formula  symmetry  system  functional  remark  result  expt.
Cs₂Bi₂MnS₅  Pnma  -  r²SCAN+rVV10  -  shear modulus 17.7 GPa; E-modulus 45.2 GPa; Poisson's ratio ν 0.27; density ρ 5.01 g/cc; bulk modulus −V(∂P/∂V) 33.1 GPa; universal anisotropic index 0.18  -
Co₃(BO₃)₂  P2₁2₁2  -  r²SCAN+U shifted to the HSE06 gap  -  lowest photon energy with direct absorption coefficient α_dir ≥ 1 μm⁻¹ 4.47 eV; theoretical absorption onset relative to the band gap 0.23 eV; lowest photon energy with direct absorption coefficient α_dir ≥ 10 μm⁻¹ 5.62 eV; direct contribution to the absorption coefficient at 589 nm 0.00 per μm; photovoltaic efficiency limit of a 0.5 μm film from direct optical transitions 0.0 %  -
PbCuF₆  P-1  -  DFT (r2SCAN)  -  theoretical VBM–CBM gap 0.64 eV  -
Ta2MoCo  Fm-3m  -  DFT (r2SCAN)  -  ħω_p (intraband, unscreened) 4.89 eV; lowest plasmon energy ħω_pl 15.62 eV; percentage of solar radiation absorbed by an opaque slab 42 %; luminous transmittance of a 10 nm thick film 13 %; absorptive part ε_2 of the interband dielectric function averaged from 800 to 2500 nm 23  -
ordered GaSb₀.₅P₀.₅  I-42d  point defect V_Sb  r²SCAN with HSE06 band edges  further charges may be stable  zero-phonon line for electron capture in charge state +1 0.89 eV; d_FC (electron capture, initial charge state +1) 0.25 eV; avg. phonon energy (e⁻ capture at q = +1) 17 meV; classical barrier for electron capture by multiphonon emission at a center of charge +1 0.42 eV; peak emission energy E_em for electron capture at charge +1 (if radiative) 0.64 eV; emission linewidth at 300 K for electron capture by the +1 charge state 0.27 eV  -
NaCrS2  P-3m1  on the lattice of NaCrSe2  MGGAC  -  maximum site-projected spin moment 3.095 μB  unstrained NaCrS2 (O3-type layered, rhombohedral, R-3m): ordered moment 3 μB (for Cr, quoted experimental value)
Fe₃Sn₄  C2/m  P = 4.5 GPa  PBEsol+DMFT  -  highest long-lived on-site d-electron moment in the paramagnetic (PM) phase 1.164 μB; largest unscreened (instantaneous) d-shell local moment 2.014 μB; quasiparticle mass enhancement 1/Z 2.623  -
NiPdSi  P-62m  -  r²SCAN + SOC  The undoped crystal's own electrons and holes change the coefficient by 10 μV/K or more up to 10²¹ per cm³ at 300 K, up to 10²¹ at 600 K and up to 10²¹ at 900 K, and the second set's often at heavier doping and lower temperature too. Those values hang on the overlap, and on giving electrons and holes the same relaxation time  σ/τ (undoped, 300 K) 280 ×10¹⁸ per Ω m s; σ/τ (undoped, 600 K) 280 ×10¹⁸ per Ω m s; σ/τ (undoped, 900 K) 280 ×10¹⁸ per Ω m s  -
VCoAl  Cmcm  -  DFT (r2SCAN)  -  logarithmic volume derivative of the magnetic moment 8.19; bulk modulus −V(∂P/∂V) 174 GPa  -
TaCo3Ga2  P-3m1  -  r²SCAN + SOC  -  local orbital moment on Ga for spin quantisation along the c axis -0.002 μB; gallium orbital moment m_orb for S ∥ a -0.002 μB  -
Y₆ScInN₈  P2/m  ε_[100] = -0.8%, uniaxial  PET-OMat-S (machine-learned potential)  -  cell volume per atom 14.1 Å3/atom  -
GaAs₁₋ₓPₓ (x = 0.4375)–Al₀.₃₇₅Ga₀.₆₂₅As₀.₆₈₇₅P₀.₃₁₂₅ heterointerface, coherently strained to (110)-oriented GaAs₀.₄₃₇₅P₀.₅₆₂₅  -  -  HSE06 + SOC  -  conduction-band offset (Al₀.₃₇₅Ga₀.₆₂₅As₀.₆₈₇₅P₀.₃₁₂₅ minus GaAs₀.₅₆₂₅P₀.₄₃₇₅) -0.210 eV; valence-band offset (GaAs₀.₅₆₂₅P₀.₄₃₇₅ minus Al₀.₃₇₅Ga₀.₆₂₅As₀.₆₈₇₅P₀.₃₁₂₅) 0.113 eV; theoretical energy gap of GaAs₀.₅₆₂₅P₀.₄₃₇₅ 1.94 eV; theoretical energy gap of Al₀.₃₇₅Ga₀.₆₂₅As₀.₆₈₇₅P₀.₃₁₂₅ 1.84 eV  -
ZnTa₂O₆  P321  -  DFT (r2SCAN)  -  Fröhlich α (electrons) 3.74; electron polaron stabilization energy 318 meV; Fröhlich α (holes) 3.19; stabilisation energy of the hole polaron 269 meV  -
Y₅Tl₂Al₂  Cmce  -  DFT (r2SCAN)  -  net magnetic moment μ 0.00 μB/atom  -
NiAu₂Sn₆  P-3m1  -  DFT (r2SCAN)  -  net magnetic moment μ 0.00 μB/atom  -
rock-salt RbF  -  F vacancy migration, charge state +1  RPA+ on HSE06's orbitals  -  E_mig for a single NN jump of 3.99 Å 0.65 eV  -
1T-Li₂NiO₂  -  -  r²SCAN+U  -  maximum magnetic moment on an individual atom 1.69 μB; saturation magnetization 0.00 T; lowest energy among non-FM spin configurations, referenced to FM -1 meV per magnetic atom  -
La₃BiCu₂O₈  P4mm  -  r²SCAN+U  -  cell volume per atom 14.2 Å3/atom  -
CsTmZnTe₃  Cmcm  point defect Li_Zn  hybrid DFT (HSE06)  4f levels left out  acceptor ionization energy (0/1-) 0.05 eV; (0/1-) CTL below the CBM 2.04 eV  -
KNa₂BiBr₆  R3  +1.6% equibiaxial strain in (0001)  MACE-MPA-0 (machine-learned potential)  -  minimum optical phonon frequency ω_min at the Γ point (imaginary modes negative) 40.75 1/cm  -
PdAuSn₄  P4/mmm  -  DFT (r2SCAN)  -  shortest Pd–Sn distance 2.83 angstrom; shortest Au–Sn distance 2.90 angstrom  -
V₆PtAl₅  Immm  -  DFT (r2SCAN)  -  modulus of the V atomic spin moment with SO coupling 1.65 μB  -
Na₂ZnRhF₇  Imma  -  DFT (r2SCAN)  -  shortest Zn–F distance 1.95 angstrom; shortest Rh–F distance 1.98 angstrom; shortest Na–F distance 2.21 angstrom  -
Cd3Al2Si3O12  Ia-3d  -  PBE0  -  theoretical VBM–CBM gap 5.70 eV  -
GeSiSe₃  P-31m  -  hybrid DFT (HSE06)  -  theoretical VBM–CBM gap 0.00 eV  -
Mg₂Au₆Ga  P4₂/mnm  -  DFT (r2SCAN)  -  partial DOS of Au 5d states at E_F per eV and Au atom 0.057; partial DOS of Ga 4s states at E_F per eV and Ga atom 0.084; partial DOS of Ga 4p states at E_F per eV and Ga atom 0.36  -
ordered Sn₀.₂₅Si₀.₂₅Ge₀.₅  Pm  ε_[010] = +2%, uniaxial  r²SCAN+SOC  -  cell volume per atom 25.3 Å3/atom  -
CuFeIn₂O₅  P-6m2  transition: Néel  HSE06 fit to orders  -  θ_CW (HSE06, fit to magnetic configurations) -1044 K  -
Ni20AlB14  Fm-3m  (100) surface, ending in B over 4 B  DFT (r2SCAN)  -  electron work function 5.37 eV  -
Ca3Ag2Zn4  C2/m  -  DFT (r2SCAN)  -  intensity reflection coefficient at 450 nm 74 %; intensity reflection coefficient at 550 nm 68 %; intensity reflection coefficient at 633 nm 69 %; intensity reflection coefficient at 650 nm 70 %  -
CrRu  Cmmm  -  DFT (r2SCAN)  -  closest Cr–Cr contact distance 2.42 angstrom; shortest Cr–Ru distance 2.59 angstrom  -
TbFe₂Ge₂  I4/mmm  -  DFT (r2SCAN)  -  density ρ 8.26 g/cc; ΔE vs. competing phases -29 meV per atom; electronic density of states at the Fermi level N(E_F) 0.32 per eV per atom  -